Computed values

Within r²SCAN, tetragonal CaRhIrAs₂ (I4̄m2, no. 119) is found to have a formation enthalpy of -0.74 eV atom⁻¹.

tetragonal Ru₂Ge₃ (I4/mmm, no. 139) was studied in MACE-MPA-0 (machine-learned potential), where its lowest zone-center optical phonon frequency (negative if imaginary) equals 64.78 cm-1.

cubic CaYAu₂ (Fm3̄m, no. 225) was studied in r²SCAN, where its density equals 9.45 g/cm^3, its energy above the lowest-energy combination of other phases equals 42 meV/atom, its E_coh equals 4.13 eV atom⁻¹ and its DOS at the Fermi level equals 0.65 per eV per atom.

A sheet of O1-NiO2 (P-3m1) (2 layers) was studied in vdW-DF, where its cleavage energy Ecl equals 0.42 J/m2.

Within PBE, KIF4 (I4/mcm) is found to have a density of 3.25 g/cm^3 and an E_coh of 3.09 eV atom⁻¹.

Within PET-OMAD-S (machine-learned potential), Ge3C (P-4m2) is found to have a lowest zone-center optical phonon frequency (negative if imaginary) of 117.7 cm-1.

cubic NaTl₂InF₆ (Fm3̄m, no. 225) was studied in PBE0, where its calculated lowest direct bandgap equals 6.30 eV, its density equals 6.53 g/cm^3 and its energy above the lowest-energy combination of other phases equals -20 meV/atom.

Li4HgP2 (R3m) was studied in PBEsol, where its PBEsol thermal expansion mode cancellation ratio −α_neg/α_pos at 300 K equals 0.0 % and its squared average CLTE at 300 K multiplied by the bulk modulus at 0 K (DFT-PBEsol) equals 36.1 J/(m³ K²).

Within WC, zinc blende ZnSe (under biaxial strain of +3% in the (110) plane) is found to have a strain energy of 13.97 meV/atom and an average in-plane stress (tensile positive) of 3.488 GPa.

orthorhombic sodium yttrium carbonate (Pmc2₁, no. 26) was studied in r²SCAN, where its average volume per atom equals 10.8 Å^3/atom.

rhombohedral zinc silicon nitride (R3̄m, no. 166) (under biaxial strain of +2% in the (112̄0) plane) was studied in HSE06@PBE, where its calculated bandgap equals 3.36 eV.

Within PBEsol, tetragonal TaRhRu₂ (P4/mmm, no. 123) is found to have an average volume per atom of 14.3 Å^3/atom.

Ir3Sn7 (Im-3m) was studied in r²SCAN, where its density equals 11.15 g/cm^3, its energy above the lowest-energy combination of other phases equals 23 meV/atom, its E_coh equals 4.67 eV atom⁻¹ and its DOS at the Fermi level equals 0.09 per eV per atom.

tetragonal LiCoAs (P4/nmm, no. 129) was studied in r²SCAN, where its formation enthalpy equals -0.47 eV atom⁻¹.

Within r²SCAN, tetragonal SrFe₂S₄ (I422, no. 97) is found to have a maximum local magnetic moment of 3.30 μ_B and a saturation magnetic polarisation Js of 0.00 T.

Within PBEsol, Al2AsSb (P-4m2) is found to have a transverse sound velocity vt of the polycrystalline aggregate of 2.891 km s⁻¹ and a ΘD (elastic) of 323.8 K.

Within r²SCAN, orthorhombic PdPtAu (Cmcm, no. 63) is found to have an Au d-band centre (occupied states only) of -4.03 eV.

C15 GdCo₂ was studied in r²SCAN, where its average volume per atom equals 15.6 Å^3/atom.

spinel MgAl₂Se₄ was studied in r²SCAN, where its average volume per atom equals 22.3 Å^3/atom.

orthorhombic potassium germanium chloride (P2₁2₁2₁, no. 19) was studied in r2SCAN+rVV10, where its average volume per atom equals 26.9 Å^3/atom.

tetragonal SrTl₂In (P4/mmm, no. 123) was studied in r²SCAN, where its average volume per atom equals 29.6 Å^3/atom.

monoclinic LiFe₂F₆ (C2, no. 5) was studied in r2SCAN+U, where its maximum local magnetic moment equals 4.07 μ_B, its saturation magnetic polarisation Js equals 0.72 T and its magnetic energy difference ΔE = E_other − EFM (lowest-energy other order) equals -18 meV per magnetic atom.

tetragonal calcium carbide (15 GPa) was studied in RPBE, where its average volume per atom equals 13.8 Å^3/atom. Measurements on CaC2 (P-1) at ambient pressure find a volume of 16.32 Å³/atom (diffraction).

TaHfC2 (P4/mmm) was studied in PET-OMAD-S (machine-learned potential), where its polycrystalline shear modulus in the Voigt-Reuss-Hill approximation equals 168.0 GPa, its aggregate Young's modulus Y (VRH) equals 416.8 GPa, its C11 equals 476.6 GPa, its C12 equals 224.4 GPa, its C13 equals 95.38 GPa and its C33 equals 624.6 GPa. In experiments on TaHfC2 (alloy, Fm-3m), the Young's modulus is 549 GPa (95.7% dense).